First-principles data

[r2SCAN] Cd₄ZnSe₂Te₃ in #160: lowest zone-center optical phonon frequency (negative if imaginary) = 21.98 cm⁻¹
[r2SCAN] CaO2 in Pna21: powder SHG coefficient = 3.18 pm/V, largest nonlinear optical coefficient d with fundamental and second harmonic polarised in the same direction = 5.93 pm/V, nonlinear optical Miller delta δ_M = 0.295 pm/V
[r2SCAN] SrBiNbO₅ in #2: formation energy from the elements = -2.6 eV atom⁻¹
[r2SCAN] ScHf3 in Pmmn: ε_1 at 633 nm = 7.0, Im(ε) at 633 nm = 21
[r2SCAN] ilmenite-type manganese metastannate (remark: not the ground state): highest spin magnetic moment among all atomic sites = 4.353 Bohr magnetons
[r2SCAN] Sr₂Cu₂ZrSe₅ in #12: d_NN(Cu–Se) = 2.40 angstrom, d_NN(Zr–Se) = 2.72 angstrom, d_NN(Sr–Se) = 3.04 angstrom
[LDA] KAgPbSe₂ in #13: computed E_g (direct) = 1.800 eV
[r2SCAN] Zr₂P₃S in #99: shortest P–P bond length = 2.55 angstrom, d_NN(Zr–S) = 2.69 angstrom, d_NN(Zr–P) = 2.70 angstrom
[r2SCAN] YMgPt₂Ge₂ in #164: hyperbolic bandwidth = 0.00 eV, average interband dielectric loss factor ε″ over the 800–2500 nm band = 23
[LDA] ZnGa2Se4 in Fd-3m, -1.5% uniaxial strain along [110]: computed E_g (direct) = 0.327 eV [measured: unstrained ZnGa2Se4 (defective stannite, I-42m): band gap 2.44 eV (single crystal, 0 K, temperature-dependent optical absorption)]
[HSE06] scandium niobate in #30, scandium-site magnesium (remark: further charges may be stable): (+2/+1) level relative to the valence band maximum = 0.78 eV, (+2/+1) level's depth below the conduction band minimum = 4.14 eV, (+1/−1) level relative to the valence band maximum = 1.06 eV, (+1/−1) level's depth below the conduction band minimum = 3.85 eV
[r2SCAN] Pd₂Ag₂AuIn₂ in #12: occupation n_4d per Pd atom = 9.4, centroid of the occupied Pd 4d PDOS (E_F = 0) = -2.64 eV, occupation n_4d per Ag atom = 9.8, centroid of the occupied Ag 4d PDOS (E_F = 0) = -4.91 eV, occupation n_5d per Au atom = 9.7, centroid of the occupied Au 5d PDOS (E_F = 0) = -4.71 eV
[HSE06] Ga₅As₃Se₃ in #25: computed smallest valence-to-conduction band separation at the same k-point = 1.47 eV, computed E_g^SOC = 1.46 eV [measured: Ga2.5As1.5Se1.5 (alloy, sphalerite, F-43m): band gap 1.6 eV (conductivity and Hall vs temperature)]
[PET-OMat-S (machine-learned potential)] V4InC2As in P-6m2 (remark: without LO-TO splitting): highest-frequency Γ mode without LO–TO splitting = 647 cm⁻¹
[vdW-DF2] InAlMo2O8 in P-3m1: formation energy from the elements = -2.5 eV atom⁻¹
[r2SCAN+rVV10] amorphous Zr79La21 oxynitride with 11% N (remark: a learned potential made the glass): minimum thermal conductivity at 300 K (Cahill-Pohl model) = 0.97 W m⁻¹ K⁻¹, Cahill–Pohl κ_min in the high-temperature limit = 1.1 W m⁻¹ K⁻¹, longitudinal acoustic velocity = 5.47 km/s, shear wave velocity = 2.88 km/s
[r2SCAN shifted to the HSE06 gap] SrMgUO₅ in #15: refractive index n (λ → ∞) = 1.88, ε_inf = 3.52, index of refraction at 589 nm = 1.92, Δn (long-wavelength limit) = 0.045, optical anisotropy Δn (589 nm) = 0.040, Abbe no. = 31
[AM05] CoPt2 in Immm, spins up-up-down-down: density of states N(E) averaged over approximately E_F ± 0.4 eV = 1.428 states/eV per atom, highest spin magnetic moment among all atomic sites = 1.908 Bohr magnetons
[the study of doping limits (r2SCAN+rVV10, against HSE06's band edges)] Pt₂SeS in #115: n-type Fermi-level limit below E_C = -0.22 eV, p-type doping limit above the VBM = -0.50 eV
[r2SCAN] Sr₂Zn₄GaAl₃ in #115: hyperbolic bandwidth = 0.00 eV, average interband dielectric loss factor ε″ over the 800–2500 nm band = 20
[r2SCAN] NiRuAs4 in P2/m: C46 = -5.2 GPa
[r2SCAN] MgNiGa₂ in #63: C11 = 154 GPa, C12 = 53.1 GPa, C13 = 90.0 GPa, C22 = 157 GPa, C23 = 63.3 GPa, C33 = 132 GPa
[HSE06 with spin–orbit coupling] SrAlB₃O₇ in #67, positive charge carriers (holes): maximum S²σ/τ at 300 K = 19 ×10¹⁰ W/(m K² s), maximum S²σ/τ at 600 K = 34 ×10¹⁰ W/(m K² s), maximum S²σ/τ at 900 K = 38 ×10¹⁰ W/(m K² s)
[r2SCAN+rVV10 with HSE06 band edges] low-temperature germanium disulfide in #43, sulfur-on-germanium antisite, Wyckoff 16b, (x, y, z) = (0.12, 0.11, 0.27) (remark: further charges may be stable): (+2/0) level relative to the valence band maximum = 1.27 eV, (+2/0) level's depth below the conduction band minimum = 2.26 eV, (0/−1) level relative to the valence band maximum = 2.19 eV, (0/−1) level's depth below the conduction band minimum = 1.33 eV, (−1/−2) level relative to the valence band maximum = 2.48 eV, (−1/−2) level's depth below the conduction band minimum = 1.04 eV